First-principles data

Q: What does r2SCAN give for CaMgZn2Al (I-4m2, no. 119)?
A: The single-crystal elastic constant C11 is 74.2 GPa, the single-crystal elastic constant C12 is 42.1 GPa, the single-crystal elastic constant C13 is 44.1 GPa, the single-crystal elastic constant C33 is 83.4 GPa, the single-crystal elastic constant C44 is 33.6 GPa and the single-crystal elastic constant C66 is 38.3 GPa.

Q: What does r²SCAN with HSE06 band edges give for Si at the N position (Si_N) in 3R beta-copper(I) thiocyanate?
A: The unpaired electron number in the q = +1 state is 0.00, the unpaired electron number in the q = 0 state is 1 and the unpaired electron number in the q = -1 state is 0.00.

Q: What does MACE-MPA-0 (machine-learned potential) give for Cs6OSe2 (P-3m1, no. 164) (remark: without LO-TO splitting)?
A: The highest Γ-point phonon frequency is 210 1/cm.

Task: estimate the r2SCAN result for NiUSe3 (Pnma, no. 62).
Answer: DOS at the Fermi level (SOC included) 0.14 per eV per atom

Q: What does r2SCAN give for MnZr2S4 (Cm, no. 8)?
A: The bulk modulus is 60 GPa.

Task: estimate the r2SCAN result for Dy2Fe2Te (P63/mmc, no. 194).
Answer: bulk modulus 86 GPa

Task: estimate the SevenNet-l3i5 (machine-learned potential) result for MnCoPtAl (F-43m) (+0.5% biaxial strain in the (110) plane).
Answer: volume 13.4 Å^3/atom

Task: estimate the PBEsol result for the neutral Ag self-interstitial (Ag_i) in Ca2AgZn5 (P21/m, no. 11) (relative to the pure elements, supercell of 32 atoms).
Answer: E_form 0.28 eV

Q: What does r2SCAN give for Pt2GaGe (Pmmn, no. 59)?
A: The DOS at the Fermi level (SOC included) is 0.33 per eV per atom.

Task: estimate the r2SCAN result for CaMgSi (calcium magnesium silicide) (P4/nmm, no. 129).
Answer: computed lowest direct bandgap 0.27 eV
Experimentally, CaMgSi (Pnma) has a band gap of 0.26 eV (photoemission).

Q: What does r²SCAN+rVV10 give for KPdScCl6 (P312, no. 149)?
A: The volume is 27.3 Å^3/atom.

Task: estimate the r2SCAN result for Sc5Pt3 (P63/mcm, no. 193).
Answer: ε″ (interband, 3 eV) 8.9 and ε″ (interband, 5 eV) 9.6

Q: What does r2SCAN give for Sc6GaBi2 (P-62m, no. 189)?
A: The computed Eg is 0.00 eV.

Q: What does r2SCAN give for CuPdAsO6 (P-31c)?
A: The resistivity–mean free path product along the worst axis is 68.2 ×10⁻¹⁶ Ω m² and the transport spin polarisation is -100 %.

Q: What does r2SCAN give for Hf3RhSi3 (Cmcm, no. 63)?
A: The per-atom electron population of the occupied Hf(5d) states is 3.2, the band center ε_5d − EF of occupied Hf states is -2.50 eV, the per-atom electron population of the occupied Rh(4d) states is 8.3, the band center ε_4d − EF of occupied Rh states is -3.46 eV, the per-atom electron population of the occupied Si(3p) states is 2.9 and the band center ε_3p − EF of occupied Si states is -4.06 eV.

Q: What does PBEsol give for a sheet of HfZrS2Te2 (+1.5% uniaxial strain in its plane, at right angles to a shortest lattice vector)?
A: The computed Eg is 0.00 eV.

Q: What does r2SCAN give for Al5As2PSe3 (Pmm2, no. 25) (evaluated at temperature T = 300 K)?
A: The intragrain lattice thermal conductivity along a for a grain size of 100 nm is 12 W/m-K, the phonon thermal conductivity in the b direction inside one 100 nm grain is 4.3 W/m-K and the intragranular κ_lat along the c axis (grain size 100 nm) is 5.3 W/m-K.

Q: What does r²SCAN with HSE06 band edges give for an O vacancy (V_O) in CaIn2O4 (calcium indate) (Fd-3m, no. 227) (remark: further charges may be stable)?
A: The PL band width W(300 K) for hole capture by the +1 state is 0.52 eV.

Task: estimate the r2SCAN result for ZnAl2SiO6 (C2/c, no. 15).
Answer: heat capacity per unit mass at constant volume and 298 K 0.673 J/g·K

Q: What does r2SCAN give for ZrF4 (zirconium tetrafluoride) (P-1, no. 2)?
A: The ratio of bulk to shear moduli (K/G) is 1.99, the longitudinal elastic wave velocity (vl) is 5.42 km/s, the shear sound velocity is 2.97 km/s, the mean sound velocity vm is 3.31 km/s, the Debye characteristic temperature is 426 K and the amorphous limit of the lattice thermal conductivity is 1.2 W/m-K.

Task: estimate the r2SCAN result for the GaP(110)–Y3Si5 interface.
Answer: interface energy per unit area 0.517 J m⁻²

Q: What does r2SCAN give for Fe2Pd5Pt4 (P2/m, no. 10)?
A: The iron 3d density of states at the Fermi energy per eV per iron atom is 0.70, the palladium 4d density of states at the Fermi energy per eV per palladium atom is 0.88 and the platinum 5d density of states at the Fermi energy per eV per platinum atom is 0.71.

Q: What does PBEsol give for NbPt6Ga (P4/mmm, no. 123)?
A: The lowest q = 0 optical phonon frequency ν_opt (minus sign if imaginary) is 78.34 1/cm.

Q: What does r2SCAN give for Sc4MgNi5 (P4/mmm, no. 123)?
A: The per-atom electron population of the occupied Sc(3d) states is 2.0, the band center ε_3d − EF of occupied Sc states is -2.20 eV, the per-atom electron population of the occupied Ni(3d) states is 8.9 and the band center ε_3d − EF of occupied Ni states is -2.01 eV.

Task: estimate the r²SCAN+U and HSE06 result for Fe(BF4)F (C2/c, no. 15) (remark: has imaginary modes).
Answer: high-frequency relative permittivity 1.89, ε_ionic 2.26, index of refraction 1.38, Δn 0.038, normal-incidence reflectivity from ε∞ 0.025 and electronic dipole polarizability 5.02 Å³ per formula unit

Q: What does r²SCAN+rVV10 with HSE06 band edges give for Nb(110) on a ZrO2(210) (polar orthorhombic hafnia type) substrate?
A: The Schottky barrier height for electrons is 1.27 eV.

Q: What does r2SCAN give for TiNi5Pt6 (C2/m, no. 12)?
A: The net magnetization is 0.45 Bohr magnetons per atom.

Q: What does r2SCAN give for IrCuSn4 (I41/amd, no. 141)?
A: The spectral position of the reflectivity minimum is 740 nm and the dip reflectance is 61 %.

Q: What does DD-RSH-CAM give for Mo on Si's site in HfSiO4 (I41/amd)?
A: The emission linewidth at 300 K for electron capture by the +1 charge state is 0.86 eV.

Q: What does B1WC give for As2O3 (arsenic trioxide) (P63mc, no. 186) (under an applied pressure of 12 GPa)?
A: The computed Eg is 2.25 eV.
When As2O3 (monoclinic, P21/c) at ambient pressure is measured, the band gap is 4.0 eV.

Q: What does r²SCAN + SOC give for hole carriers in Bi4GeTe6S (P-3m1, no. 164) (remark: The undoped crystal's own electrons and holes change the coefficient by 10 μV/K or more up to 10¹⁹ per cm³ at 300 K, up to 10²⁰ at 600 K and up to 10²⁰ at 900 K, and the second set's often at heavier doping and lower temperature too. Those values, of which some even have their sign reversed, hang on the gap, and on giving electrons and holes the same relaxation time. r2SCAN can close a real gap. HSE06 gives these bands a gap of 0.06 eV)?
A: The Seebeck coefficient at 300 K and a carrier concentration of 1e+19 cm⁻³ is 140 uV/K and the Seebeck coefficient at 300 K and a carrier concentration of 1e+20 cm⁻³ is 115 uV/K.

Task: estimate the r2SCAN result for Ba3CaRu2O9 (P-3m1) (at 600 K).
Answer: frequency below which phonons contribute 50% of κL in 100 nm grains 73 1/cm and frequency below which phonons contribute 90% of κL in 100 nm grains 303 1/cm